Calculated properties

sarabauite CaSb$_{10}$O$_{10}$S$_{6}$ by r2SCAN -> volume 21 Å³/atom [lab value: volume = 19.86 Å³/atom (diffraction)]
Hf$_{2}$FeAg (space group P4/mmm, #123) by r2SCAN -> shear modulus 41.8 GPa, Young's modulus 113 GPa, Poisson ratio 0.35, density 12.2 g/cm³, hydrostatic bulk modulus 127 GPa, universal anisotropy index 0.53
Ge3Pb6C (space group R3m) by r2SCAN -> lowest optical phonon at the zone centre (negative if imaginary) 14.44 cm⁻¹
Y$_{2}$Ni$_{4}$Ga$_{3}$ (space group Cmce, #64) by r2SCAN -> plasma frequency 3.37 eV, rms Fermi velocity 3.51 ×10⁵ m/s, resistivity times mean free path 16.1 ×10⁻¹⁶ Ω m², lowest plasma frequency 3.16 eV, highest plasma frequency 3.73 eV, resistivity times mean free path along best axis 13.6 ×10⁻¹⁶ Ω m²
YLuTa$_{2}$S$_{8}$ (space group P2/m, #10), SL with (m, n) = (1, 1) by rVV10 -> bulk modulus 38 GPa
Sc$_{2}$MnSi (space group Amm2, #38) by r2SCAN + spin-orbit coupling -> magnetic anisotropy constant 0.11 MJ/m³, magnetic anisotropy field 0.67 T, magnetic hardness parameter 0.90, bound on the energy product 34 kJ/m³, spin magnetisation 0.41 T
P4/mmm TiAl(110) on I41/amd ZrSiO4(100) by r2SCAN+rVV10 (remark: this method failed a lab check: work of separation) -> work of separation 1.30 J/m²
Mg2PdAu4 (space group I4/mmm) by r2SCAN -> mean Bader basin volume (Mg) 6.0 Å³, mean Bader basin volume (Pd) 18.9 Å³, mean Bader basin volume (Au) 24.2 Å³